Crystal & Symmetry & Case & Theory & Remark & Result & observed \\
\hline
SrHfO3 & R-3c & - & HLE16 & - & mean electronic relative permittivity 4.012; long-wavelength refractive index (mean over directions) 2.003; birefringence (extraordinary less ordinary index) -0.031 & - \\
C15 Mn$_{2}$U & - & - & r²SCAN & - & field gradient Vzz (U) 0.00 ×10²¹ V/m²; field gradient Vzz (Mn) -5.04 ×10²¹ V/m²; field gradient's asymmetry (Mn) 0.00; quadrupole coupling size (Mn) 40.2 MHz; highest NQR line (Mn) 12.1 MHz & - \\
lutetium sulfide (Lu$_{2}$S$_{3}$) & No. 15 & - & r²SCAN & - & volume 23.9 Å³ per atom & - \\
B7P3As2Sb2 & R3m & - & r²SCAN & - & computed smallest direct gap 1.531 eV & - \\
SrTiO3/Ca0.5Pb0.5Hf0.5Ge0.5O3 on SrTiO3(001) & - & - & a dielectric-dependent hybrid + SOC & this method failed a lab check: barrier for electrons & electron barrier from the first layer into the second 1.829 eV & - \\
rubidium tungsten fluoride (Rb$_{3}$WF$_{8}$) & No. 36 & - & r²SCAN+U & - & distance to the next valence band of its spin 0.00 eV; distance to the valence top of the other spin 1.18 eV & - \\
strontium copper arsenide (SrCu$_{6}$As$_{4}$) & No. 139 & - & r²SCAN & - & reflectance (450 nm) 37 %; reflectance (550 nm) 34 %; reflectance (633 nm) 43 %; reflectance (650 nm) 43 % & - \\
Ag-Sn compound AgSn$_{5}$ & No. 65 & - & r²SCAN & - & mean Bader basin volume (Ag) 21.7 Å³; mean Bader basin volume (Sn) 26.7 Å³ & - \\
HfNbO₆Pb₂ & Fm3̄m, No. 225 & - & HSE06 & - & computed band gap 0.00 eV & - \\
Bi12SnO20 & I23 & - & GW (G0W0 from r²SCAN) & - & computed band gap 3.74 eV & band gap 2.86 eV (powder, 295 K, diffuse reflectance) \\
B2 AlSc(100) slab & - & terminated by Al over Sc & r²SCAN & - & work function 3.85 eV & - \\
BiO$_{6}$SbSr$_{2}$ & No. 14 & - & r²SCAN & - & field gradient Vzz (Sr) -5.30 ×10²¹ V/m²; field gradient's asymmetry (Sr) 0.05; quadrupole coupling size (Sr) 39.1 MHz; highest NQR line (Sr) 6.51 MHz; field gradient Vzz (Bi) -3.98 ×10²¹ V/m²; field gradient's asymmetry (Bi) 0.61 & - \\
Ag-Au-Zn compound Ag$_{2}$Au$_{2}$Zn & No. 36 & - & r²SCAN & - & interband ε2 (3 eV) 4.8; interband ε2 (5 eV) 4.0 & - \\
NiSi in contact with HfSiO$_{4}$ & - & - & r²SCAN & a learned potential made the glass; this method failed a lab check: effective work function on HfO₂ & effective work function 4.359 eV & - \\
As$_{4}$Cu$_{2}$Mg$_{3}$O$_{16}$ & No. 1 & - & strained cells' stresses (r²SCAN+U) & - & longitudinal modulus, as AMSET was given it 95 GPa & - \\
thallium scandium chloride (TlScCl$_{4}$) & No. 13 & - & r²SCAN+rVV10 & - & energy above hull 47 meV/atom; cohesive energy 4.03 eV/atom; density 3.72 g/cm³; formation energy with spin-orbit coupling -2.026 eV/atom & - \\